DFT results

AlO₄SiTl in P2₁/c, #14 by HSE06 → calculated energy band gap 4.8 eV
lithium tetrabromogallate in P2₁/c, #14, (010) slab, 2 Br (out of GaBr₃) termination above GaBr (out of GaBr₃), Br, Li, Li, Br and GaBr₃, from the bulk band edges by r2SCAN+rVV10 → E_vac − E_VBM 7.6 eV
SbAsTeSe2 in R3m by r2SCAN+rVV10 (remark: without LO-TO splitting) → maximum zone-center phonon frequency (no LO-TO splitting) 218 cm⁻¹
Sr₂MgIrO₆ (strontium magnesium iridium oxide) in Fm3̄m, #225 by r2SCAN → number of electrons in occupied 5d states per Ir atom 6.0, normalized first moment of the occupied Ir 5d projected density of states about the VBM -5.49 eV, number of electrons in occupied 2p states per O atom 5.1, normalized first moment of the occupied O 2p projected density of states about the VBM -3.07 eV
Sr2MgRh2 in Immm by r2SCAN → magnitude of CQ(Mg) 12.5 MHz, Mg NQR frequency ν_NQR (highest line) 3.54 MHz, principal component of the electric field gradient at the rhodium site -6.99 ×10²¹ V/m², ηQ(Rh) 0.01
MnWO4 in I-4m2 by r2SCAN+U → V/N 13 A^3/atom; vs experiment: MnWO4 (P2/c): volume 11.58 Å³/atom (diffraction)
NaLa(SO₄)₂·H₂O in P3₁21, #152 by r2SCAN → V/N 12 A^3/atom; vs experiment: volume 12.41 Å³/atom (296 K, diffraction)
Al in place of Si at the interface of IrSi(001) on Si(111), 1.3×10¹⁴ per cm² by HSE06 (remark: another sort of site lies lower; an idealized interface; the same calculation in r2SCAN failed its lab check) → Schottky barrier height for electrons 0.68 eV, p-type SBH 0.47 eV
C9H13Cl2CoNS2 in P-1 by HSE06 → calculated energy band gap 3.5 eV
SrMgAu₂Si (strontium magnesium gold silicide) in I4̄m2, #119 by r2SCAN → principal component of the electric field gradient at the strontium site 4.13 ×10²¹ V/m², ηQ(Sr) 0.00, magnitude of CQ(Sr) 30.5 MHz, Sr NQR frequency ν_NQR (highest line) 5.08 MHz, principal component of the electric field gradient at the magnesium site 0.84 ×10²¹ V/m², ηQ(Mg) 0.00
Ba₂Cu₂O₃ (barium copper oxide) in C2/m, #12, (100) slab, O termination above Ba by r2SCAN → E_surf 0.6 J/m2
HfPt₄S₁₀ (hafnium platinum sulfide) in C2/m, #12 by r2SCAN+rVV10 → formation energy from the elements -0.8 eV atom⁻¹
Bi₃ScS₆ (bismuth scandium sulfide) in R3̄, #148 by r2SCAN + SOC (remark: The undoped crystal's own electrons and holes change the coefficient by 10 μV/K or more up to 10¹⁸ per cm³ at 900 K, and the second set's often at heavier doping and lower temperature too. Those values hang on the gap, and on giving electrons and holes the same relaxation time. r2SCAN usually makes a gap too narrow. HSE06 gives these bands a gap of 1.78 eV) → undoped a-axis Seebeck coefficient at 900 K 38 μV K⁻¹, Seebeck tensor component Scc at 900 K without doping 188 μV K⁻¹
Hf₂FePdP₂ (hafnium iron palladium phosphide) in P4̄m2, #115 by PET-OMat-S (machine-learned potential) → formation energy from the elements -0.8 eV atom⁻¹
Hf₄NSe₅ in C2/m, #12 by r2SCAN → maximum ρλ over the transport axes 177 ×10⁻¹⁶ Ω m²
intermetallic CaAgAl₄ in Cmcm, #63 by r2SCAN → elastic tensor component C11 127 GPa, elastic tensor component C12 36.5 GPa, elastic tensor component C13 49.1 GPa, elastic tensor component C22 165 GPa, elastic tensor component C23 41.7 GPa, elastic tensor component C33 108 GPa
RbNaS in F-43m by PBEsol → calculated energy band gap 2.0 eV
Mn₂GaN (manganese gallium nitride) in P6₃/mmc, #194 by r2SCAN → magnitude of CQ(Ga) 47.3 MHz, Ga NQR frequency ν_NQR (highest line) 23.9 MHz, principal component of the electric field gradient at the nitrogen site 0.49 ×10²¹ V/m², ηQ(N) 0.81, magnitude of CQ(N) 0.242 MHz, N NQR frequency ν_NQR (highest line) 0.230 MHz
CN₂TaW₂ in C2, #5, at 5 GPa by r2SCAN → density of states within about 0.2 eV of the Fermi energy 0.306 states/eV per atom
AgSeO3 in C2/m by r2SCAN+rVV10 (remark: elastically unstable) → elastic tensor component C46 0.8 GPa
CaCl₆RbSb in P312, #149 by MS-B86bl → V/N 38 A^3/atom
amorphous SiO₂/Ni₃Sb interface by r2SCAN with HSE06 band edges (remark: a learned potential made the glass; doubtful) → barrier height ΦBp 4.921 eV
Ge₂O₆Ti in Pbcn, #60 by r2SCAN+U → bulk modulus K 252 GPa
BaCa2V2O8 in R-3, holes by HSE06 + SOC (remark: The holes are so heavy that they may hop rather than move in bands, which the calculation assumes) → Seebeck coefficient α for a doping density of 1e+18/cm³ at room temperature 823 μV K⁻¹, Seebeck coefficient α for a doping density of 1e+19/cm³ at room temperature 625 μV K⁻¹, Seebeck coefficient α for a doping density of 1e+20/cm³ at room temperature 426 μV K⁻¹, Seebeck coefficient α for a doping density of 1e+21/cm³ at room temperature 229 μV K⁻¹